DFT results

SrBiCrTcO6 (space group R3) | r2SCAN+U | net spin moment: 0.00 μB per atom
LaYRu6B4 (space group P6/mmm) | vdW-DF-cx | electronic DOS in a window of about ±0.4 eV centered on the Fermi energy: 0.725 states/eV per atom
TaCoB (space group Pnma), no spin | r2SCAN | bulk modulus: 302 GPa
Sc3PbC (space group Pm-3m) | r2SCAN with the coupling to phonons | Sommerfeld constant γ from r2SCAN: 7.12 mJ/(mol K²)
NaAg3O2 (space group Ibam), temperature: 300 | Boltzmann equation in PET-MAD, on a structure that the potential relaxed and DFT didn't | fractional contribution of the wave-like channel to κph at T = 300 K from the BTE using a machine-learning potential (MLP): 7 % | four-phonon scattering fraction for heat-carrying phonons at 300 K (BTE, MLIP): 22 % | MLIP-BTE mean free path Λ50 at 50% thermal conductivity accumulation at 300 K: 10.9 nm
LaTe2O5Cl (space group Amm2) | DD-r2SCANH with spin-orbit coupling | DD-r²SCANH Eg(min. direct) − Eg(fundamental): 0.23 eV
MgNb2CN2 (space group P-3m1) | a learned potential, quasi-harmonic to first order, on a structure that the potential relaxed and DFT didn't | MLIP-predicted CLTE at T = 300 K, averaged over the three axes: 7.4 ppm/°C | average linear CTE (300–1000 K, MLIP): 8.9 ppm/°C | average Grüneisen parameter at 300 K from a machine-learning potential: 1.88 | thermal pressure coefficient at 300 K from a machine-learning potential: 5.38 MPa/K | axial thermal expansivity along a at T = 300 K using a machine-learned force field: 6.8 ppm/°C | αb (300 K, MLIP): 6.8 ppm/°C
LiPbAs (space group P6_3mc) | r2SCAN, averaged at 300 K | avg. mh*: 0.46 m0
RbScSe2 (space group R-3m) | r2SCAN+rVV10 | density ρ: 4.42 g/cm^3 | E_coh: 4.48 eV/atom
YB3C3 (space group Pmma) | PBE | net spin moment: 0.00 μB per atom
cubic boron arsenide, at 12 GPa | PBEsol | G_VRH: 142.6 GPa | Hill Young's modulus EH: 341.1 GPa | elastic constant C11: 332.8 GPa | elastic constant C12: 114.2 GPa | elastic constant C44: 170.3 GPa [experiment: BAs (F-43m) at ambient pressure: C12 76 GPa (single crystal, 295 K, picosecond interferometry); BAs (cubic, F-43m) at ambient pressure: Young's modulus 388 GPa (single crystal), C44 149 GPa (single crystal, 298 K); BAs (zinc blende, F-43m) at ambient pressure: C11 285 GPa (single crystal, surface acoustic waves and picosecond ultrasonics); BAs (zincblende, F-43m) at ambient pressure: shear modulus 128 GPa (single crystal, averaged)]
LaOs2Ge2 (space group I4/mmm) | r2SCAN+rVV10 | density ρ: 11.83 g/cm^3 | energy relative to competing phases: 24 meV atom⁻¹ | E_coh: 6.37 eV/atom | DOS at the Fermi level: 0.49 per eV per atom
CoNiBeSi (space group F-43m) | r2SCAN | density ρ: 6.61 g/cm^3 | E_coh: 4.96 eV/atom | DOS at the Fermi level: 0.207 per eV per atom
La5Lu3Hf8O28 (space group R3m) | r2SCANh | net spin moment: 0.00 μB per atom
TcAlSi (space group C2/m) | HSE06 | calculated band gap: 1.01 eV
LiNdTiO4 (space group P4/nmm) | HSE06 | density ρ: 5.25 g/cm^3 | energy relative to competing phases: 19 meV atom⁻¹
ReAlSi (space group P4/mmm) | r2SCAN | E_f: -0.45 eV/atom
LiBaP7 (space group Ama2) | r2SCAN | E_f: -0.52 eV/atom
CsFeZrF7 (space group Cmcm) | r2SCAN+U (remark: the magnetic order is undecided) | net spin moment: 0.40 μB per atom
GaAl2N3 (space group I-4m2) | PBEsol | bulk modulus: 198 GPa
NiRhAl2 (space group P4/mmm) | PET-OMat-S (machine-learned potential) | lowest optical phonon frequency at Γ (imaginary shown as negative): 146.6 cm^-1
Pt8In2Po (space group P4/mmm) | r2SCAN | net spin moment: 0.00 μB per atom
hexagonal sodium antimonide (space group P6_3/mmc) | r2SCAN | density ρ: 2.72 g/cm^3 | energy relative to competing phases: -88 meV atom⁻¹ | E_coh: 2.02 eV/atom [experiment: density 2.67 g/cm³ (hexagonal, calculated from crystal structure)]
CaSe (space group P63/mmc) | r2SCAN | volume: 26.5 Å^3/atom
KFeS2 (potassium dithioferrate) (space group C2/c) | r2SCAN linear response, Monte Carlo | AFM transition temperature T_N from linear-response Jij: 315 K [experiment: Néel temperature 250 K (single crystal, neutron diffraction)]
Mg5Ni2O8 (space group P4_2/mmc) | r2SCAN+U | density ρ: 4.23 g/cm^3 | energy relative to competing phases: -3 meV atom⁻¹
(010)-oriented In2AlPAs2 surface (space group Cm), 6.3 Å film | LDA | calculated minimum direct energy gap: 0.919 eV
FeCr3S6 (space group R3) | r2SCAN | net spin moment: 0.40 μB per atom
YNbSi (space group P4/nmm) | r2SCAN | net spin moment: 0.22 μB per atom
TiGeO3 (space group C2/m) | PBE | density ρ: 3.32 g/cm^3 | E_coh: 5.95 eV/atom
Nb3Mn8Zn2Al3 (space group I4/mmm) | r2SCAN | energy relative to competing phases: 40 meV atom⁻¹ | DOS at the Fermi level: 0.60 per eV per atom
EuMgPd2 (space group Fm-3m) | PBE | density ρ: 7.90 g/cm^3 | energy relative to competing phases: 130 meV atom⁻¹ | E_coh: 3.30 eV/atom | DOS at the Fermi level: 1.33 per eV per atom